formula, symmetry, case, theory, remark, result, experiment
cubic Laves phase HoPt2, -, -, r2SCAN, -, volume 18.4 Å3/atom, volume 18.19 Å³/atom (diffraction)
Im-3m Mo(111) on R-3m SrUO4(01-12), -, -, r2SCAN+rVV10, -, shortest nearest-neighbor distance across the interface 1.96 angstrom; potential step due to the interface dipole -0.16 eV, -
sodium silver uranium selenide Na2AgU2Se6, C2/m, -, HSE06, -, calculated direct band gap 0.52 eV, -
GePSe, C2/m, -, r2SCAN+D3(BJ), -, "⟨dNN⟩ (P site, 3-fold coordination) 2.323 angstrom", -
cesium silver copper bromide CsAgCu2Br4, I222, -, r2SCAN+rVV10, -, shortest Cu–Br bond length 2.26 angstrom; shortest Ag–Br bond length 2.71 angstrom; shortest Cs–Br bond length 3.58 angstrom, -
lithium calcium thorium telluride Li2CaThTe4, P2/m, -, r2SCAN+rVV10, -, CBM effective mass 0.59 m_0, -
vanadium platinum telluride VPt2Te6, P-3m1, -, LDA, -, magnetic moment 0.18 Bohr magnetons per atom, -
tetraberyllium boride (Be4B), P4/nmm, -, LDA, -, formation enthalpy -0.02 eV/atom, formation enthalpy -18.8 kcal/mol (298 K)
AgF6FrGe, P312, -, r2SCANh, -, calculated widest DOS gap near the Fermi level EF 4.397 eV; calculated electronic gap between occupied and empty levels 4.397 eV, -
tantalum (110) [Im-3m]/dysprosium oxytelluride (101) [I4/mmm] junction, -, -, r2SCAN+rVV10, this method failed a lab check: work of separation, W_sep 1.36 J m-2, -
BaIn2SnBi2 intermetallic, Pmc2_1, -, r2SCAN+rVV10, -, average QTAIM atomic volume of Ba 29.6 Å3; average QTAIM atomic volume of In 31.2 Å3; average QTAIM atomic volume of Sn 33.6 Å3; average QTAIM atomic volume of Bi 37.8 Å3, -
Sr6Pt11Sn12 intermetallic, Ibam, -, r2SCAN, -, N(EF) with SOC 0.41 per eV per atom, -
Cu3Au-type Ir3Ta, -, -, r2SCAN, -, root-mean-square displacement of Ta along one axis at 0 K 0.026 angstrom; root-mean-square displacement of Ir along one axis at 0 K 0.025 angstrom, -
ordered CdTe0.5Se0.5, P-4m2, -, r2SCAN+rVV10, -, αa (300 K) 4.9 ×10⁻⁶ K⁻¹; axial thermal expansivity (1/b)(db/dT) at 300 K 4.9 ×10⁻⁶ K⁻¹; lattice thermal expansion coefficient (1/c)(dc/dT) at 300 K 1.9 ×10⁻⁶ K⁻¹, -
copper gallium tin selenide CuGaSnSe4, I-4, conduction-band electrons, r2SCAN + spin-orbit coupling, "The undoped crystal's own electrons and holes change the coefficient by 10 μV/K or more up to 10¹⁸ per cm³ at 900 K, and the second set's often at heavier doping and lower temperature too. Those values hang on the gap, and on giving electrons and holes the same relaxation time. r2SCAN usually makes a gap too narrow. HSE06 gives these bands a gap of 1.31 eV", maximum power factor per unit relaxation time (PF/τ) for Seebeck magnitudes ≥ 100 μV/K at 300 K 1.4 ×10¹⁰ W/(m K² s); maximum power factor per unit relaxation time (PF/τ) for Seebeck magnitudes ≥ 100 μV/K at 600 K 16 ×10¹⁰ W/(m K² s), -
CaFe3O13P3, P2_1/m, "(001) facet, outermost layer O, subsurface O and P, from the bulk band edges", HSE06, -, valence band maximum below the vacuum level 9.20 eV, -